Calculated properties

[r2SCAN] λ-tantalum pentoxide: K0 = 202 GPa
[PBEsol] GaInSb2 in C222: volume = 25 Å3/atom
[r2SCAN+U] VTiFe2O6 in P1: volume = 10 Å3/atom
[r2SCAN] RuTlF6 in R-3: formation energy from the elements = -2.1 eV atom⁻¹
[r2SCAN+U] FeNaF6 in R-3: formation energy from the elements = -2.2 eV atom⁻¹
[PBEsol] NbMoN2 in Imm2: theoretical density = 8.775 g cm⁻³, mean nearest-neighbour distance = 2.180 Å, unit cell dimension a = 2.899 Å, cell length b = 5.662 Å, length of lattice vector c = 5.000 Å, average Nb-site bond length (6 nearest neighbors) = 2.189 Å
[r2SCAN] WNbNO7 in Imm2: volume = 12 Å3/atom
[r2SCAN] CoMo2P2 in Pnma: rigidity modulus = 95 GPa, tensile modulus = 250 GPa
[r2SCAN+rVV10] chalcopyrite zinc germanium phosphide: lowest optical phonon frequency ω_opt(Γ) = 100 cm⁻¹, highest phonon frequency at Γ with the non-analytical term correction = 406 cm⁻¹, average frequency of the IR-active modes = 336 cm⁻¹
[HSE06] filled beta-cristobalite-type TaCsN2: magnetization M = 0.0 μ_B/atom
[r2SCAN+U] CrVO5P in C2/c: largest atom-resolved magnetic moment = 2.36 μ_B, μ0M = 0.00 T, min(E_non-FM) − EFM = -175 meV per magnetic atom
[PBE] NbP in I41md: calculated band gap Eg = 0.0 eV [measured: band gap 0 eV (a metal, no gap)]